Calculated properties

BaTeF6 [C2/m] by DFT-r2SCAN (remark: without LO-TO splitting) -> highest phonon wavenumber at q = 0 (without LO–TO splitting) 548 cm-1
tetragonal RhAu intermetallic [No. 141], on the lattice of RhPt by PET-OMat-S (machine-learned potential) (remark: without LO-TO splitting) -> highest phonon wavenumber at q = 0 (without LO–TO splitting) 226 cm-1
monoclinic Pb<sub>2</sub>(PO<sub>4</sub>)I [No. 14] by DFT-r2SCAN (remark: without LO-TO splitting) -> highest phonon wavenumber at q = 0 (without LO–TO splitting) 1085 cm-1
triclinic sodium ferrate(IV) [No. 2] by r2SCAN+U (remark: without LO-TO splitting) -> highest phonon wavenumber at q = 0 (without LO–TO splitting) 675 cm-1
monoclinic Pt<sub>2</sub>P<sub>3</sub>N [No. 4] by MACE-MPA-0 (machine-learned potential) (remark: without LO-TO splitting) -> highest phonon wavenumber at q = 0 (without LO–TO splitting) 571 cm-1
monoclinic bismuth scandium oxide [No. 15] by DFT-r2SCAN (remark: without LO-TO splitting) -> highest phonon wavenumber at q = 0 (without LO–TO splitting) 662 cm-1
α-cristobalite silicon(IV) oxide [No. 92] by DFT-PBEsol (remark: without LO-TO splitting) -> highest phonon wavenumber at q = 0 (without LO–TO splitting) 1184 cm-1; vs lab value: highest zone-centre phonon = 1196 cm⁻¹ (powder, infrared spectroscopy)
Sr4PbS5 [I4/mmm] by DFT-r2SCAN (remark: without LO-TO splitting) -> highest phonon wavenumber at q = 0 (without LO–TO splitting) 257 cm-1
thiospinel nickel cobalt sulphide by DFT-r2SCAN (remark: without LO-TO splitting) -> highest phonon wavenumber at q = 0 (without LO–TO splitting) 415 cm-1; vs lab value: NiCo2S4 (Fd-3m): highest zone-centre phonon = 373 cm⁻¹ (nanostructure, Raman in argon)
Sn3NbN [Pm-3m] by PET-OMat-S (machine-learned potential) (remark: without LO-TO splitting) -> highest phonon wavenumber at q = 0 (without LO–TO splitting) 252 cm-1
CaF2-type iron disilicide, +1.2% biaxial strain in the (001) plane by WC (remark: without LO-TO splitting) -> highest phonon wavenumber at q = 0 (without LO–TO splitting) 321 cm-1
orthorhombic Au<sub>2</sub>AgIn<sub>2</sub> intermetallic [No. 59] by PET-OMat-S (machine-learned potential) (remark: without LO-TO splitting) -> highest phonon wavenumber at q = 0 (without LO–TO splitting) 152 cm-1
BaCdS2O8 [R-3] by MACE-MPA-0 (machine-learned potential) (remark: without LO-TO splitting) -> highest phonon wavenumber at q = 0 (without LO–TO splitting) 1081 cm-1
monoclinic CrTeS<sub>4</sub> [No. 10] by r2SCAN+rVV10 (remark: without LO-TO splitting) -> highest phonon wavenumber at q = 0 (without LO–TO splitting) 360 cm-1
monoclinic C<sub>3</sub>IN [No. 11] by DFT (LDA) (remark: without LO-TO splitting) -> highest phonon wavenumber at q = 0 (without LO–TO splitting) 2280 cm-1
trigonal HfVSe<sub>3</sub>Te [No. 156] by rVV10 (remark: without LO-TO splitting) -> highest phonon wavenumber at q = 0 (without LO–TO splitting) 245 cm-1